First-principles data

Calculations on Tm2Ir3Cu (space group P6_3/mmc) with r²SCAN yield a formation energy of -0.74 eV/atom.
With GGA-PBEsol, we obtain for InAlP2 (space group P3m1) (-4.5% biaxial strain in (0001), no Poisson relaxation) a computed smallest direct gap of 1.606 eV. Experimentally, Al0.5In0.5P (alloy, F-43m) has a smallest direct gap of 2.61 eV (film, 6e+17 carriers per cm³, p-type cladding layer in laser structure, photoreflectance).
Calculations on Nd3TaO7 (space group Cmc2_1) with r²SCAN yield a volume of 14.5 Å³/atom. Measurements on Nd3TaO7 (C2221) find a volume of 14.38 Å³/atom (298 K, diffraction).
Calculations on LaLuO3 (space group C2/m) with HSE yield a formation energy of -3.51 eV/atom.
With GGA-PBEsol, we obtain for L10 PtZn a lattice constant a of 2.838 Å, a lattice constant c of 3.474 Å, a density of 15.46 g/cm³, a mean distance to the nearest neighbour of 2.654 Å, a shortest distance from Zn to its first shell of neighbours of 2.654 Å and a longest distance from Zn to its first shell of neighbours of 2.838 Å. In the lab, it shows a = 2.864, c = 3.51 Å (diffraction).
Calculations on wurtzite AlN (space group P6_3mc) with GGA-PBEsol yield a lowest optical phonon at the zone centre (negative if imaginary) of 234.4 cm⁻¹, a mean lattice thermal conductivity at 300 K of 312.8 W/(m K), a lattice thermal conductivity across the c axis at 300 K of 325.0 W/(m K), a lattice thermal conductivity along the c axis at 300 K of 288.5 W/(m K) and a mean lattice thermal conductivity at 300 K with a single isotope of each element of 313.2 W/(m K). In the lab, it shows a thermal conductivity of 285 W/(m K) (295 K), a thermal conductivity of 180 W/(m K) (substrate ceramic) and a thermal conductivity of 180 W/(m K) (wurtzite, ceramic).
Calculations on Pb2ReO5 (space group Ibam) with GGA-PBEsol yield a density of 8.93 g/cm³ and a states at Fermi level of 0.08 per eV per atom.
Calculations on PtTe (space group R-3m) with rev-vdW-DF2 yield a formation energy of -0.32 eV/atom.